Computed values

Within DFT-r2SCAN, rhombohedral C3S (Ca3SiO5) [R3m, No. 160] is found to have a volume at 300 K of 13.79 Å³/atom, a density at 300 K of 3.05 g/cm³, a static bulk modulus of 108 GPa, a bulk modulus at 0 K of 104 GPa, a bulk modulus at 300 K of 103 GPa and a heat capacity at constant pressure at 300 K of 171.0 J/(mol K). Experiment gives Ca3SiO5 (R3m) a volume of 13.10 Å³/atom (diffraction), a density of 3.224 g/cm³ (hexagonal) and a heat capacity of 41.01 cal/(mol K) (hatrurite, 298 K).

melt-quenched amorphous In$_{14.1}$Sn$_{13.5}$W$_{6.1}$O$_{66.3}$ was studied in r2SCAN+rVV10 (remark: a learned potential made the glass), where its vibrational entropy at 300 K equals 2.53 k_B per atom and its zero-point energy equals 67.6 meV/atom.

Ag2 Ba6 Pt1 Rh1 [P2$_1$/c, No. 14] was studied in DFT-r2SCAN, where its energy above hull equals 29 meV/atom, its cohesive energy equals 3.27 eV/atom, its states at Fermi level equals 0.70 per eV per atom, its unenhanced Sommerfeld coefficient equals 16.5 mJ/(mol K²), its density equals 5.59 g/cm³ and its formation energy with spin-orbit coupling equals -0.348 eV/atom.

Within PBEsol+DMFT at 600 K with a fixed double counting, V2Co3RhGa2 [Pn-3m] (double counting: fixed, bands: pbesol, kelvin: 600) is found to have a magnetic ions' share of the states at the poorer edge of the gap by DMFT, taken as 0 if there is no gap or a wide band sets it of 0.00 % and an electronic heat capacity coefficient by DMFT of 76.8 mJ/(mol K²).

Within DFT-r2SCAN, Ca$_2$RuO$_4$ (dicalcium ruthenate) [Pbca, No. 61] is found to have an isochoric heat capacity (50 K) of 16.1 J/(mol K), an isochoric heat capacity (100 K) of 53.9 J/(mol K), an isochoric heat capacity (200 K) of 111.3 J/(mol K), an isochoric heat capacity (298 K) of 138.6 J/(mol K), an isochoric heat capacity (600 K) of 163.8 J/(mol K) and an isochoric heat capacity (1000 K) of 170.8 J/(mol K).

Within PBEsol+DMFT, C1 Cr1 Fe2 Sn1 [P4/mmm, No. 123] is found to have an electronic heat capacity coefficient γ of 101.95 mJ/(mol K²).

Within DFT-r2SCAN, TaCo4B2 [Cmmm] is found to have an energy above hull of 91 meV/atom, a cohesive energy of 5.87 eV/atom, a states at Fermi level of 0.51 per eV per atom, an unenhanced Sommerfeld coefficient of 8.40 mJ/(mol K²), a density of 10.54 g/cm³ and a formation energy with spin-orbit coupling of -0.267 eV/atom.

Nb1 Ta1 Ti14 [Amm2, No. 38] was studied in DFT-r2SCAN, where its energy above hull equals 66 meV/atom, its cohesive energy equals 4.93 eV/atom, its states at Fermi level equals 0.95 per eV per atom, its unenhanced Sommerfeld coefficient equals 35.7 mJ/(mol K²), its density equals 5.60 g/cm³ and its formation energy with spin-orbit coupling equals 0.064 eV/atom.

FeCu2Al4 [I4/mmm] was studied in PBEsol+DMFT, where its electronic heat capacity coefficient γ equals 11.256 mJ/(mol K²).

NdCu6O8Cl [Fm-3m] was studied in DFT-r2SCAN, where its energy above hull equals 27 meV/atom, its states at Fermi level equals 0.11 per eV per atom, its unenhanced Sommerfeld coefficient equals 4.3 mJ/(mol K²), its density equals 5.73 g/cm³ and its net moment without 4f moments equals 2 μB per formula unit.

CoTe2 [P-3m1] was studied in r2SCAN+rVV10, where its energy above hull equals 21 meV/atom, its cohesive energy equals 3.50 eV/atom, its states at Fermi level equals 0.45 per eV per atom, its unenhanced Sommerfeld coefficient equals 3.15 mJ/(mol K²), its density equals 7.74 g/cm³ and its formation energy with spin-orbit coupling equals -0.170 eV/atom. When CoTe2 (Pnnm) is measured, the Sommerfeld coefficient is 12.45 mJ/(mol K²) (below 7 K, from the heat capacity, on a single crystal) and the formation enthalpy is -19.5 kcal/mol (measured at 603-723 K, corrected to 298 K with estimated heat capacity change, emf cell). When CoTe2 (marcasite, Pnnm) is measured, the cohesive energy is 3.1 eV per atom (atomization enthalpy at 298 K, emf cell) and the density is 8 g/cm³ (from X-ray cell).

α-iron tetraphosphide (FeP4) was studied in DFT-r2SCAN, where its vibrational entropy (50 K) equals 1.5 J/(mol K), its vibrational entropy (100 K) equals 12.0 J/(mol K), its vibrational entropy (200 K) equals 49.5 J/(mol K), its vibrational entropy (298 K) equals 85.0 J/(mol K), its vibrational entropy (600 K) equals 162.0 J/(mol K) and its vibrational entropy (1000 K) equals 223.0 J/(mol K).

Ga2 O1 Ti6 [Fm$\bar{3}$m, No. 225] was studied in PET-OMAD-S (machine-learned potential), where its lowest optical phonon at the zone centre (negative if imaginary) equals 129.5 cm⁻¹, its mean linear thermal expansion coefficient at 300 K equals 9.341 10⁻⁶/K, its mean Grüneisen parameter at 300 K equals 1.435, its heat capacity at constant pressure at 300 K equals 202.05 J/(mol K) and its entropy at 298.15 K equals 239.94 J/(mol K).

Within a learned potential, harmonic, at constant volume, without any electrons' part, on a structure that the potential relaxed and DFT didn't, Mg2 Sr1 Zn3 [P6/mmm, No. 191] is found to have a harmonic heat capacity at 298 K by a learned potential of 143.4 J/(mol K).

Al2 Sr1 Te4 [I422, No. 97] was studied in DFT-PBEsol, where its lowest optical phonon at the zone centre (negative if imaginary) equals 37.08 cm⁻¹, its mean linear thermal expansion coefficient at 300 K equals 15.58 10⁻⁶/K, its thermal expansion coefficient across the c axis at 300 K equals 18.27 10⁻⁶/K, its thermal expansion coefficient along the c axis at 300 K equals 10.19 10⁻⁶/K, its mean Grüneisen parameter at 300 K equals 1.042 and its heat capacity at constant pressure at 300 K equals 167.51 J/(mol K).

Within r2SCAN+rVV10, melt-quenched amorphous Si$_{23.7}$Al$_{13.9}$O$_{50.5}$N$_{11.9}$ (remark: a learned potential made the glass) is found to have a vibrational entropy at 300 K of 1.58 k_B per atom and a zero-point energy of 101 meV/atom.

Mn3 Si1 W2 [P6$_3$/mmc, No. 194] was studied in DFT-r2SCAN, where its energy above hull equals 48 meV/atom, its cohesive energy equals 5.19 eV/atom, its states at Fermi level equals 0.45 per eV per atom, its unenhanced Sommerfeld coefficient equals 6.42 mJ/(mol K²), its density equals 12.23 g/cm³ and its formation energy with spin-orbit coupling equals -0.133 eV/atom.

Ca1 Fe1 La4 [P2$_1$/m, No. 11] was studied in DFT-r2SCAN, where its energy above hull equals 164 meV/atom, its cohesive energy equals 3.58 eV/atom, its states at Fermi level equals 0.95 per eV per atom, its unenhanced Sommerfeld coefficient equals 13.50 mJ/(mol K²) and its density equals 5.10 g/cm³.

Ca1 N2 Zn2 [P$\bar{3}$m1, No. 164] was studied in r2SCAN, harmonic, at constant volume, where its harmonic heat capacity at 298 K by r2SCAN equals 104.0 J/(mol K).

Cd1 Mg2 O4 Zn1 [I$\bar{4}$2m, No. 121] was studied in DFT-r2SCAN, where its vibrational entropy (50 K) equals 12.8 J/(mol K), its vibrational entropy (100 K) equals 41.6 J/(mol K), its vibrational entropy (200 K) equals 104.0 J/(mol K), its vibrational entropy (298 K) equals 160.0 J/(mol K), its vibrational entropy (600 K) equals 280.8 J/(mol K) and its vibrational entropy (1000 K) equals 378.4 J/(mol K).

Cl1 Ga3 Ge3 Na4 O12 [P$\bar{4}$3n, No. 218] was studied in DFT-r2SCAN, where its isochoric heat capacity (50 K) equals 90 J/(mol K), its isochoric heat capacity (100 K) equals 216 J/(mol K), its isochoric heat capacity (200 K) equals 359 J/(mol K), its isochoric heat capacity (298 K) equals 437 J/(mol K), its isochoric heat capacity (600 K) equals 527 J/(mol K) and its isochoric heat capacity (1000 K) equals 557 J/(mol K).

Within PBEsol+DMFT, CaTi2In4 [I4/mmm] is found to have an electronic heat capacity coefficient γ of 21.385 mJ/(mol K²).

Cr1 Ir6 W5 [Immm, No. 71] was studied in DFT-r2SCAN, where its energy above hull equals 32 meV/atom, its cohesive energy equals 7.43 eV/atom, its states at Fermi level equals 0.44 per eV per atom, its unenhanced Sommerfeld coefficient equals 12.5 mJ/(mol K²), its density equals 20.05 g/cm³ and its formation energy with spin-orbit coupling equals -0.254 eV/atom.

Within PBEsol+DMFT, Mo4 Nb3 Ru1 [P4/mmm, No. 123] is found to have an electronic heat capacity coefficient γ of 21.288 mJ/(mol K²).

Within DFT-r2SCAN, Pd5 Sr2 Zn4 [Fmmm, No. 69] is found to have an energy above hull of 34 meV/atom, a cohesive energy of 3.34 eV/atom, a states at Fermi level of 0.35 per eV per atom, an unenhanced Sommerfeld coefficient of 9.1 mJ/(mol K²) and a density of 7.51 g/cm³.

Within r2SCAN+rVV10, Lu2 Mg1 Se4 [Fd$\bar{3}$m, No. 227] is found to have a vibrational entropy (50 K) of 36.4 J/(mol K), a vibrational entropy (100 K) of 101.5 J/(mol K), a vibrational entropy (200 K) of 199.5 J/(mol K), a vibrational entropy (298 K) of 264.6 J/(mol K), a vibrational entropy (600 K) of 383.6 J/(mol K) and a vibrational entropy (1000 K) of 471.8 J/(mol K).

Within DFT-r2SCAN, C1 Pd1 Ru1 Sc2 [P4/mmm, No. 123] is found to have an energy above hull of 100 meV/atom, a cohesive energy of 5.83 eV/atom, a states at Fermi level of 0.48 per eV per atom, an unenhanced Sommerfeld coefficient of 5.70 mJ/(mol K²) and a density of 6.55 g/cm³.

Within r2SCAN, harmonic, at constant volume, Mo1 O6 Sc2 [P4$_2$/mnm, No. 136] is found to have a harmonic heat capacity at 298 K by r2SCAN of 169.2 J/(mol K).

Within DFT-r2SCAN, Nb$_2$O$_3$ (diniobium trioxide) [R$\bar{3}$, No. 148] is found to have a vibrational entropy (50 K) of 3.0 J/(mol K), a vibrational entropy (100 K) of 16.0 J/(mol K), a vibrational entropy (200 K) of 52.5 J/(mol K), a vibrational entropy (298 K) of 87.0 J/(mol K), a vibrational entropy (600 K) of 162.5 J/(mol K) and a vibrational entropy (1000 K) of 223.0 J/(mol K).

Within PET-OMAD-S (machine-learned potential), CaSi$_2$ (calcium disilicide) [P4$_3$32, No. 212] is found to have a lowest optical phonon at the zone centre (negative if imaginary) of 62.60 cm⁻¹, a mean linear thermal expansion coefficient at 300 K of 10.67 10⁻⁶/K, a mean Grüneisen parameter at 300 K of 1.252, a heat capacity at constant pressure at 300 K of 66.54 J/(mol K) and an entropy at 298.15 K of 82.02 J/(mol K).

Nb2Co2Ni [Immm] was studied in DFT-r2SCAN, where its energy above hull equals 134 meV/atom, its cohesive energy equals 5.42 eV/atom, its states at Fermi level equals 0.73 per eV per atom, its unenhanced Sommerfeld coefficient equals 8.60 mJ/(mol K²) and its density equals 8.84 g/cm³.

Within DFT-r2SCAN, Ba1 O4 Tb2 [Pnma, No. 62] is found to have an isochoric heat capacity (50 K) of 33.6 J/(mol K), an isochoric heat capacity (100 K) of 76.3 J/(mol K), an isochoric heat capacity (200 K) of 128.1 J/(mol K), an isochoric heat capacity (298 K) of 149.1 J/(mol K), an isochoric heat capacity (600 K) of 167.3 J/(mol K) and an isochoric heat capacity (1000 K) of 172.2 J/(mol K).